- Au3In (Pmmn), +1.5% biaxial strain in the (001) plane, other dimensions held: r2SCAN meta-GGA (remark: doubtful) strain energy 7.156 meV atom⁻¹
- RhPt3In intermetallic (#63): r2SCAN meta-GGA E_f -0.29 eV atom⁻¹
- ScCuAu4 intermetallic (#123): r2SCAN meta-GGA Sc 3d electron count per atom (filled states) 1.9, EF-referenced center of mass of the occupied Sc 3d partial DOS -2.96 eV, Cu 3d electron count per atom (filled states) 9.8, EF-referenced center of mass of the occupied Cu 3d partial DOS -2.38 eV, Au 5d electron count per atom (filled states) 9.7, EF-referenced center of mass of the occupied Au 5d partial DOS -4.79 eV
- C3PY5 (#10): r2SCAN meta-GGA magnetic moment per atom 0.00 Bohr magnetons per atom
- lithium yttrium iodide (LiYI4) (#12): HSE06+D3 lowest zone-center optical phonon frequency (negative if imaginary) 43.55 cm-1
- Y2PTe (R3m): r2SCAN+rVV10 λ_dip (reflectance) 500 nm, reflectivity at the bottom of the spectral dip 28 %
- wadsleyite (Mg2O4Si) (#74): r2SCAN meta-GGA E_f -3.04 eV atom⁻¹ [lab value: formation enthalpy = -2139 kJ/mol (wadsleyite, 298 K)]
- lanthanum nickel oxide (La2NiO4) (#64), Ni 2p3/2: r2SCAN+U BE relative to the VBM 856.05 eV
- tin oxide (SnO2) (#60), calculated at 300 K: r2SCAN meta-GGA median heat-carrier MFP 110 nm, median group speed of heat-conducting phonon modes 3.2 km s⁻¹, median heat-carrier lifetime 29 ps
- defect chalcopyrite CoGa2S4, calculated at 600 K: r2SCAN meta-GGA median heat-carrier MFP 71 nm, median group speed of heat-conducting phonon modes 2.8 km s⁻¹, median heat-carrier lifetime 22 ps
- cesium potassium palladium silicide (CsKPdSi2) (#187): r2SCAN meta-GGA (remark: doubtful) hole effective mass mh* harmonically averaged over directions 0.655 m_0
- Mg2RuAl intermetallic (#99): r2SCAN meta-GGA E_f -0.27 eV atom⁻¹
- rubidium zinc bromide (Rb2ZnBr4) (#14): r2SCAN+rVV10 rigidity modulus 6.0 GPa, tensile modulus 16.0 GPa, Poisson ratio (ν) 0.33, ρ 3.89 g/cc, bulk modulus −V(∂P/∂V) 15.3 GPa, Ranganathan–Ostoja-Starzewski anisotropy index 0.48
- orthorhombic PdSi, +2.25% uniaxial strain parallel to [010]: r2SCAN meta-GGA average volume per atom 14.9 A^3/atom [lab value: unstrained PdSi (Pnma): volume = 14.65 Å³/atom (diffraction)]
- cerium yttrium nitride (CeY4N5) (#87): r2SCAN meta-GGA (remark: without LO-TO splitting) maximum zone-center phonon frequency (no LO-TO splitting) 453 cm-1
- scandium iron arsenide (Sc6FeAs2) (#189), (10-10) facet: r2SCAN meta-GGA specific surface energy 0.98 J m⁻²